First-principles data

When Bi₃Se₄ (#166) (-3% biaxial strain parallel to (0001)) is calculated with r2SCAN+D3(BJ), the cell volume per atom is 29 Å^3/atom. As measured, unstrained Bi3Se4 (R-3m) has a volume of 29.67 Å³/atom (diffraction).
When MgCu4Ag (F-43m) is calculated with r2SCAN meta-GGA, the cell volume per atom is 14 Å^3/atom.